Laboratory data

Task: give the experimental result for LaB2Ru3 (P6/mmm, 6 atoms per cell, diffraction).
Answer: unit cell volume 81.78 Å³

Q: What unit cell volume has been measured for Mn3As2H26C6S6N8 (P-1, 51 atoms per cell, 293 K, diffraction)?
A: 564.7 Å³.

Task: give the experimental result for K3FeO2 (P41212, Z = 4, X-ray powder diffraction).
Answer: unit cell volume 512.1 Å³

Q: What unit cell volume has been measured for GaH14C4N (Pnma, 80 atoms per cell, 220 K, diffraction)?
A: 782 Å³.

Task: give the experimental result for KI (Fm-3m, Z = 4).
Answer: unit cell volume 343 Å³

Task: give the experimental result for BaNd2Mo4O16 (C2/c, 92 atoms per cell, diffraction).
Answer: unit cell volume 1323 Å³

Task: give the experimental result for K2PdC4S4N4 (P21/c, Z = 2, 200 K, diffraction).
Answer: unit cell volume 598.8 Å³

Task: give the experimental result for LaSi2 (β, α-ThSi2 type, I41/amd, 12 atoms per cell).
Answer: unit cell volume 256.4 Å³

Q: What unit cell volume has been measured for TiZn3 (Cu3Au type (L1_2), Pm-3m, 4 atoms per cell, X-ray diffraction)?
A: 60.79 Å³.

Q: What unit cell volume has been measured for UO2 (fluorite, Fm-3m, 12 atoms per cell)?
A: 162.3 Å³.

Task: give the experimental result for Nb3Ga (Pm-3n, 8 atoms per cell, experimental column of Table I).
Answer: unit cell volume 138.3 Å³

Task: give the experimental result for NaBeSb (P63/mmc, 6 atoms per cell, diffraction).
Answer: unit cell volume 138.6 Å³

Task: give the experimental result for ZnFe2O4 (zinc ferrite, Fd-3m, Z = 8).
Answer: unit cell volume 597.4 Å³

Task: give the experimental result for K3BiO4 (P-1, 16 atoms per cell, diffraction).
Answer: unit cell volume 299.4 Å³

Q: What unit cell volume has been measured for BaCuSi4O10 (P4/ncc, Z = 4, diffraction)?
A: 893.5 Å³.

Task: give the experimental result for EuAg2 (Imma, 12 atoms per cell, diffraction).
Answer: unit cell volume 290.6 Å³

Q: What unit cell volume has been measured for BH4C6O2F3 (P-1, Z = 2, 100 K, diffraction)?
A: 340.2 Å³.

Task: give the experimental result for YHg (Pm-3m, 2 atoms per cell, diffraction).
Answer: unit cell volume 49.92 Å³

Q: What unit cell volume has been measured for PdSb (NiAs type, P63/mmc, Z = 2)?
A: 80.05 Å³.

Q: What unit cell volume has been measured for Rb2Hg2PdBr8 (C2/m, 26 atoms per cell, diffraction)?
A: 812.2 Å³.

Task: give the experimental result for CoFe2O4 (Fd-3m, 56 atoms per cell, X-ray diffraction).
Answer: unit cell volume 588.1 Å³

Task: give the experimental result for Rb2PdF6 (Fm-3m, 36 atoms per cell, diffraction).
Answer: unit cell volume 629.4 Å³

Q: What unit cell volume has been measured for Cr3PC (Cmcm, 20 atoms per cell)?
A: 215.9 Å³.

Q: What unit cell volume has been measured for LiH6C4N2Cl (Pca21, Z = 4, 170 K, diffraction)?
A: 739.8 Å³.

Task: give the experimental result for KInSe2O6 (Pnma, Z = 4, 200 K, diffraction).
Answer: unit cell volume 609 Å³

Task: give the experimental result for Tl4SnS3 (P4/ncc, Z = 4, diffraction).
Answer: unit cell volume 872.3 Å³

Q: What unit cell volume has been measured for BaNiO3 (P63/mmc, Z = 2, powder X-ray diffraction)?
A: 132.1 Å³.

Q: What unit cell volume has been measured for ErCrH4C6NO6 (P212121, Z = 4, 298 K, diffraction)?
A: 879.1 Å³.

Task: give the experimental result for CoS2 (cubic, Pa-3, Z = 4).
Answer: unit cell volume 169.7 Å³

Q: What unit cell volume has been measured for NaC3O3 (Fddd, 112 atoms per cell, 298 K, diffraction)?
A: 1303 Å³.

Q: What unit cell volume has been measured for NaNbO3 (phase II, tetragonal, P4/mbm, 10 atoms per cell, 873 K)?
A: 122.1 Å³.

Task: give the experimental result for Hf (α, hP2, P63/mmc, 2 atoms per cell, 298 K).
Answer: unit cell volume 44.64 Å³